Simulation summary

formula  symmetry  case  functional  result  experiment
SrInB2O6  R-3, No. 148  -  PBEsol  C33 103.0 GPa; C44 36.95 GPa; isotropic Poisson ratio (VRH) 0.338; aggregate compressional wave velocity VP 5.828 km s⁻¹; transverse acoustic velocity vT in polycrystalline form 2.885 km s⁻¹; ΘD (elastic) 416.4 K  -
zinc-blende InP  F-43m  -  HSE06  C33 101 GPa; C44 47.4 GPa; C66 47.4 GPa  C44 45.6 GPa (298 K)
orthorhombic CsPbBr3  Pnma  -  B3LYP  C33 21.7 GPa; C44 5.2 GPa; C66 6.3 GPa  -
TiWS3Se  P3m1, No. 156  at the lattice parameters of NbWS3Se  r2SCAN+D3(BJ)  C33 47.35 GPa; C44 9.86 GPa; isotropic Poisson ratio (VRH) 0.250  -
zircon-type erbium orthovanadate  -  -  r2SCAN+rVV10  C33 342 GPa; C44 51.8 GPa; C66 20.0 GPa  C33 313 GPa (Brillouin scattering), C44 50.1 GPa (Brillouin scattering), C66 17.7 GPa (Brillouin scattering)
SrHfPt  P4/nmm, No. 129  -  HSE06  C33 56.53 GPa; C44 21.49 GPa; isotropic Poisson ratio (VRH) 0.296; aggregate compressional wave velocity VP 3.105 km s⁻¹; transverse acoustic velocity vT in polycrystalline form 1.671 km s⁻¹; ΘD (elastic) 183.9 K  -
rock salt hafnium carbide  Fm-3m, No. 225  -  OFR2  C33 528 GPa; C44 177 GPa; C66 177 GPa  C44 180 GPa
CdZn3S4  I-42m, No. 121  -  PBEsol  C33 96.07 GPa; C44 40.50 GPa; isotropic Poisson ratio (VRH) 0.327; aggregate compressional wave velocity VP 5.040 km s⁻¹; transverse acoustic velocity vT in polycrystalline form 2.553 km s⁻¹; ΘD (elastic) 311.4 K  -
Ta2RhCo  P4/mmm, No. 123  -  HSE06  C33 405.8 GPa; C44 95.01 GPa; isotropic Poisson ratio (VRH) 0.374; aggregate compressional wave velocity VP 4.808 km s⁻¹; transverse acoustic velocity vT in polycrystalline form 2.157 km s⁻¹; ΘD (elastic) 296.2 K  -
Sc2FeIn4Sn2  I4/mmm, No. 139  -  PBEsol  C33 139.8 GPa; C44 4.77 GPa; isotropic Poisson ratio (VRH) 0.391  -
Sc4Ru3Co  I4/mmm, No. 139  -  PBEsol  C33 256.2 GPa; C44 50.97 GPa; isotropic Poisson ratio (VRH) 0.319; aggregate compressional wave velocity VP 5.667 km s⁻¹; transverse acoustic velocity vT in polycrystalline form 2.925 km s⁻¹; ΘD (elastic) 390.5 K  -
Co3InAl2  P4/mmm, No. 123  -  PBEsol  C33 253.6 GPa; C44 121.8 GPa; isotropic Poisson ratio (VRH) 0.262; aggregate compressional wave velocity VP 6.343 km s⁻¹; transverse acoustic velocity vT in polycrystalline form 3.604 km s⁻¹; ΘD (elastic) 516.0 K  -
HfSnSe2Te2  P-3m1, No. 164  -  HSE06+D3(BJ)  C33 52.70 GPa; C44 17.76 GPa; isotropic Poisson ratio (VRH) 0.236  -
WPt8  I4/mmm, No. 139  -  PBEsol  C33 396.4 GPa; C44 123.5 GPa; isotropic Poisson ratio (VRH) 0.351; aggregate compressional wave velocity VP 4.457 km s⁻¹; transverse acoustic velocity vT in polycrystalline form 2.136 km s⁻¹; ΘD (elastic) 289.8 K  -
zircon gadolinium vanadate  -  -  PBE+U  C33 283 GPa; C44 41.9 GPa; C66 15.4 GPa  -
In4P3Sb  I-42m, No. 121  -  PBEsol  C33 84.08 GPa; C44 37.81 GPa; isotropic Poisson ratio (VRH) 0.293; hardness (Vickers, empirical estimate) 4.315 GPa; aggregate compressional wave velocity VP 4.373 km s⁻¹; transverse acoustic velocity vT in polycrystalline form 2.365 km s⁻¹  -
Y4Ru3In  P4/mmm, No. 123  -  PBEsol  C33 146.9 GPa; C44 42.17 GPa; isotropic Poisson ratio (VRH) 0.329; aggregate compressional wave velocity VP 4.547 km s⁻¹; transverse acoustic velocity vT in polycrystalline form 2.296 km s⁻¹; ΘD (elastic) 280.1 K  -
B20 cobalt monosilicide  P2_13, No. 198  -  PBE  C33 367 GPa; C44 120 GPa; C66 120 GPa  C44 115.9 GPa (single crystal, 300 K)